First-principles data

r²SCAN+rVV10 run on P2TeO7 in P21 finished: formation energy = -1.93 eV/atom [experiment: P2TeO7 (phase not stated): formation enthalpy -1925.9 kJ/mol, or -1.9961 eV/atom (298 K)]
r²SCAN run on AcOBr in P4/nmm finished: formation energy = -3.31 eV/atom
r²SCAN+U run on V2Tc2O9 in C2/m finished: formation energy = -2.01 eV/atom
r²SCAN run on Ti2Nb3Rh3C in P63/mcm finished: formation energy = -0.56 eV/atom
HSEsol run on Cs2Pd3Se4 in Fmmm finished: formation energy = -0.93 eV/atom
r²SCAN run on FeCoSi in P3m1 finished: formation energy = -0.36 eV/atom
r²SCAN+U run on LiMnAsO4 in Cmcm finished: formation energy = -1.95 eV/atom
r²SCAN run on PtBr2 in Pnnm finished: formation energy = -0.28 eV/atom [experiment: PtBr2 (phase not stated): formation enthalpy -82 kJ/mol, or -0.283 eV/atom (298 K)]
r²SCAN run on TiMnPt2 in Fm-3m finished: formation energy = -0.80 eV/atom
PBE run on Li2Sc4InAl in P4/mmm finished: formation energy = -0.25 eV/atom
r²SCAN run on ScTaSn in I4/mmm finished: formation energy = -0.41 eV/atom
PBE run on TiNbCN in R3m (remark: doubtful: it includes the strain energy of another functional's geometry) finished: formation energy = -1.09 eV/atom
PBE run on C49 TiSi2 finished: formation energy = -0.56 eV/atom [experiment: TiSi2 (Fddd): formation enthalpy -42.9 kcal/mol, or -0.62 eV/atom (298 K)]
r²SCAN+rVV10 run on vacancy-ordered double perovskite Cs2SnBr6 in Fm-3m finished: formation energy = -1.46 eV/atom
PBE+D3(BJ) run on CdZn2O3 in R3 (remark: doubtful: it includes the strain energy of another functional's geometry) finished: formation energy = -1.27 eV/atom
PBE run on InTeI in P21/c finished: formation energy = -0.44 eV/atom
r²SCAN+rVV10 run on K2TiOF4 in P4mm finished: formation energy = -3.39 eV/atom
r²SCAN run on TaIr2Al in P4/mmm finished: formation energy = -0.90 eV/atom
r²SCAN run on CaZn2Al2 in I4/mmm finished: formation energy = -0.34 eV/atom
optB88-vdW run on ZrSiC2 in P3m1 (remark: doubtful: it includes the strain energy of another functional's geometry) finished: formation energy = -0.16 eV/atom
PBE run on Ti4Nb3Ga in Im-3m finished: formation energy = -0.07 eV/atom
r²SCAN+rVV10 run on Cs2NiSe6 in C2/m finished: formation energy = -0.54 eV/atom
r²SCAN run on TiNbCu2 in Pmmm finished: formation energy = 0.02 eV/atom
r²SCAN run on K2Pb2Ge2O7 in P-3 finished: formation energy = -1.76 eV/atom
r²SCAN+rVV10 run on 2H-MoS2 in P63/mmc finished: formation energy = -0.99 eV/atom [experiment: formation enthalpy -276.1 kJ/mol (single crystal, 298 K)]
r²SCAN run on Ba2CaGa6 in P6/mmm finished: formation energy = -0.57 eV/atom
PBEsol run on NaVWO6 in P3 finished: formation energy = -2.25 eV/atom
r²SCAN run on L12 PdAu3 in Pm-3m finished: formation energy = -0.09 eV/atom [experiment: PdAu3 (alloy, Fm-3m): formation enthalpy -0.082 eV/atom (298 K, direct reaction calorimetry)]
HSE06+D3 run on In3AsSe3 in R3m finished: formation energy = -0.51 eV/atom
PET-MAD-S 1.6 (machine-learned potential) run on WTiC2 in Pmm2 finished: formation energy = -0.36 eV/atom
PBE run on CaCO3 in Pnma finished: formation energy = -2.26 eV/atom [experiment: formation enthalpy -1207.1 kJ/mol (aragonite, 298 K)]
PBEsol run on Ti6PbBi in Pm-3 finished: formation energy = -0.14 eV/atom